Calculations on hole-type charge carriers in GeNa2S3 (space group No. 14) with r²SCAN + SOC yield a (PF/τ)_max (300 K) of 5.4 ×10¹⁰ W/(m K² s), a (PF/τ)_max (600 K) of 11 ×10¹⁰ W/(m K² s) and a (PF/τ)_max (900 K) of 13 ×10¹⁰ W/(m K² s). With SevenNet-0 (machine-learned potential), we obtain for NiV (space group No. 141) a formation enthalpy of -0.17 eV per atom. With DFT-r2SCAN, we obtain for Si2TiW3 (space group No. 31) a formation enthalpy of -0.28 eV per atom. Calculations on Mg2NF(001) contacted by TiGa3(001) with r²SCAN+rVV10 with HSE06 band edges (remark: this method failed a lab check: a barrier's change between two metals on one substrate) yield an Ec − EF at the interface of 1.46 eV and an EF − Ev at the interface of 2.21 eV. With MACE-MPA-0 (machine-learned potential), we obtain for GeP2 (space group Pa-3) a lowest zone-center optical phonon frequency (negative if imaginary) of 90.32 cm^-1. Calculations on a B-on-S antisite defect in B2S4Sr (space group No. 14) (Wyckoff site 4e at 0.47, 0.2, 0.06, growth conditions giving the lowest defect formation energy) with r²SCAN with HSE06 band edges (remark: further charges may be stable) yield a formation energy (EF = Eg/2) of 3.22 eV. With r²SCAN+U, we obtain for Ca3CeO12Ti4 (space group No. 6) a net magnetic moment μ of 0.00 μB/atom. With DFT-r2SCAN, we obtain for Ag4Al2LaZn (space group No. 166) a PDOS(EF) of lanthanum 5d orbitals per eV per atom of La of 1.13, a PDOS(EF) of lanthanum 4f orbitals per eV per atom of La of 0.080, a PDOS(EF) of silver 4d orbitals per eV per atom of Ag of 0.065, a PDOS(EF) of zinc 3d orbitals per eV per atom of Zn of 0.007 and a PDOS(EF) of aluminum 3p orbitals per eV per atom of Al of 0.61. With DFT-r2SCAN, we obtain for CoFe2Ir3 (space group No. 65) a largest sphere-integrated spin magnetisation of 3.34 μ_B. Calculations on Ag2Al7Ca3 (space group No. 166) with DFT-r2SCAN yield a reflectance at 450 nm of 59 %, a reflectance at 550 nm of 59 %, a reflectance at 633 nm of 61 % and a reflectance at 650 nm of 61 %. With r²SCAN+rVV10, we obtain for Fm-3m CoSi2(110) on R-3m B6O(01-12) (remark: this method failed a lab check: work of separation) a work of separation W_sep of 3.11 J/m2. With r²SCAN+rVV10, we obtain for C16H15AgN4O3S (space group P-1) a volume of 10.5 Å^3/atom. Calculations on trigonal barium disilicide with PET-OMAD-S (machine-learned potential) yield a volume of 24.6 Å^3/atom. Measurements on it find a volume of 25.20 Å³/atom (diffraction). Calculations on CrCuHfS4 (space group No. 74) with DFT-r2SCAN yield a bulk modulus B0 of 92 GPa. With rVV10, we obtain for C20H16Br2 (space group P-1) (+1.6% biaxial strain in the (001) plane, other dimensions held) a calculated bandgap energy of 2.89 eV. Calculations on Bi2In2La (space group No. 63) with r²SCAN+rVV10 yield a formation enthalpy of -0.52 eV per atom. Calculations on the AuCuIn(001) surface (space group No. 139) (6.8 Å thick layer) with DFT-PBEsol yield a near-Fermi-level density of states (DOS, window half-width ≈ 0.2 eV) of 0.481 states/eV per atom. Calculations on PtRh3Sb4Sr2 (space group No. 115) with DFT-r2SCAN yield a density of 8.64 g/cm^3. With DFT-PBEsol, we obtain for 2H delafossite silver aluminum oxide ((0001) biaxial strain, ε = +2%) a calculated bandgap energy of 1.58 eV. When unstrained AgAlO2 (β, cristobalite type) is measured, the band gap is 2.83 eV. With DFT-r2SCAN, we obtain for Li3N4NbSr2 (space group No. 58) a hole effective mass along c of 0.90 m_0, a hole effective mass along the b axis of 3.2 m_0 and an a-axis hole effective mass of 9.6 m_0. Calculations on Ba3ClO10P3 (space group No. 29) with vdW-DF-cx yield an a-axis length of 14.173 Å, a cell parameter along the b axis of 5.560 Å and a unit-cell parameter c of 14.170 Å. In experiments on it, a = 14.277, b = 5.597, c = 14.159 Å (293 K, diffraction, on the paper's own axes). With DFT-r2SCAN, we obtain for GdBO3 (space group C2/c) a bulk modulus B0 of 171 GPa. In experiments on GdBO3 (monoclinic pseudo-vaterite, C2/c), the bulk modulus is 170 GPa (nanostructure, 300 K, synchrotron powder XRD in diamond anvil cell). Calculations on CrMn3Sc2 (space group No. 194) with DFT-r2SCAN yield an average QTAIM atomic volume of Sc of 12.4 Å³, an average QTAIM atomic volume of Cr of 19.6 Å³ and an average QTAIM atomic volume of Mn of 19.8 Å³. With DFT-HSE06, we obtain for rock-salt yttrium mononitride (space group No. 225) (-1.5% uniaxial strain parallel to [001]) a lowest zone-center optical phonon frequency (negative if imaginary) of 180.5 cm^-1.